DFT results

- MoMn₂N (space group P6̄m2, no. 187): PBEsol+DMFT largest long-lived d-shell local moment in the paramagnetic state 1.044 μB, instantaneous d-shell moment (maximum over sites) 2.305 μB, mass enhancement m*/m 2.130
- NbZnAgO₄ (space group C2, no. 5), I-4 order: DFT-PBEsol V/N 16.1 Å³/atom
- ordered Ta₁.₅Nb₀.₅GeC (space group P3m1, no. 156): DFT (r2SCAN) B_0 220 GPa
- GaAg₂Mg (space group Fm3̄m, no. 225), (100)-oriented surface, terminated by a half layer of Ag over MgGa: DFT (r2SCAN) direction-averaged surface stress (tensile positive) 1.1 N/m
- Cs2Ho2PaS6 (space group C2/m): r2SCAN+rVV10 shifted to the HSE06 gap refractive index in the long-wavelength limit 2.10, optical permittivity ε_opt 4.41, RI at 589 nm 2.34, Δn(λ → ∞) 0.140, birefringence value (Δn) at λ = 589 nm 0.386, direct absorption edge (α = 1 μm⁻¹) 1.98 eV
- Na2TiMoO6 (space group P-31c): DFT (r2SCAN) V/N 12.2 Å³/atom
- HfMg₁₄Y (space group Amm2, no. 38): DFT (r2SCAN) yttrium 4d density of states at the Fermi energy per eV per yttrium atom 1.38, hafnium 5d density of states at the Fermi energy per eV per hafnium atom 1.75
- C₉H₁₁ClN₂O (space group P1̄, no. 2), at 0.5 GPa: HSE06+D3 lattice constant a 7.017 angstrom, b-axis length 8.775 angstrom, unit-cell parameter c 8.778 angstrom, density ρ 1.429 g/cm^3, avg. NN distance r_NN 1.127 angstrom, shortest O nearest-neighbour distance 0.978 angstrom [experimental value: C9H11ClN2O (P-1): a = 7.275, b = 8.882, c = 9.323 Å (single crystal, 293 K, single-crystal X-ray diffraction, on the paper's own axes)]
- C₁₄H₇Cl₂FN₂O₃ (space group P1̄, no. 2): r2SCAN+rVV10 nearest-neighbour C–H distance 1.08 angstrom, nearest-neighbour C–O distance 1.22 angstrom, nearest-neighbour C–N distance 1.32 angstrom, nearest-neighbour C–F distance 1.35 angstrom, distance between nearest carbon atoms 1.38 angstrom, nearest-neighbour C–Cl distance 1.73 angstrom
- C5H9DyN2O8 (space group C2221): DFT (r2SCAN) NLO coefficient d_powder 0.25 pm/V, maximum second-order NLO coefficient d for co-polarized fundamental and SH waves 0.34 pm/V, Miller coefficient 0.075 pm/V
- RbLaSe4 (space group P4/nbm), at 300 K: r2SCAN+rVV10 median phonon group velocity (heat-carrying modes, κ_max direction) 1.5 km/s, τ_median of heat carriers along the axis of largest κ 6.5 ps
- Rb4RuO5 (space group C2): DFT (r2SCAN) Ru-site V_zz -26.1 ×10²¹ V/m², asymmetry parameter η of the Ru EFG tensor 0.28, absolute value of the nuclear quadrupole coupling constant of ruthenium 290 MHz, highest zero-field quadrupole resonance frequency of the Ru nuclei 85.6 MHz
- C₂₀H₁₈O₈ (space group P1̄, no. 2): r2SCAN+rVV10 formation enthalpy -0.29 eV/atom
- InLiTeSe (space group I2₁2₁2₁, no. 24): hybrid DFT (HSE06) calculated E_g^dir 2.40 eV, calculated band gap including spin-orbit coupling 2.15 eV, calculated minimum direct band gap with spin-orbit coupling 2.15 eV
- Mg₁₄YLa (space group P6̄m2, no. 187): DFT (r2SCAN) lanthanum 5d density of states at the Fermi energy per eV per lanthanum atom 1.93, lanthanum 4f density of states at the Fermi energy per eV per lanthanum atom 0.11, yttrium 4d density of states at the Fermi energy per eV per yttrium atom 2.06
- C₁₄H₈S₂ (space group P2₁/c, no. 14), at 2 GPa: SCC-DFTB+LJ (tight binding) average electron effective mass 3.70 m₀